First-principles data

Within an estimate of Ce³⁺'s light (PBEsol ΔSCF and a learned potential's force constants, scaled to measurement), BaF$_{2}$O$_{7}$Si$_{2}$Y$_{2}$ (space group P$\bar{1}$, No. 2) is found to have an estimated Ce³⁺ 5d–4f photoluminescence (PL) energy of 3.40 eV.
CaAlO(BO3) (space group Ccc2) was studied in an estimate of Ce³⁺'s light (r2SCAN+U ΔSCF and a learned potential's force constants, scaled to measurement), where its estimated Ce³⁺ 5d–4f photoluminescence (PL) energy equals 3.53 eV.
Within an estimate of Ce³⁺'s light (r2SCAN+U ΔSCF and a learned potential's force constants, scaled to measurement), AlFO$_{4}$Sr$_{3}$ (space group I4/mcm, No. 140) is found to have an estimated Ce³⁺ 5d–4f photoluminescence (PL) energy of 3.19 eV.
BaF$_{12}$P$_{2}$ (space group P$\bar{4}$m2, No. 115) was studied in an estimate of Ce³⁺'s light (r2SCAN+U ΔSCF and a learned potential's force constants, scaled to measurement), where its estimated Ce³⁺ 5d–4f photoluminescence (PL) energy equals 4.94 eV.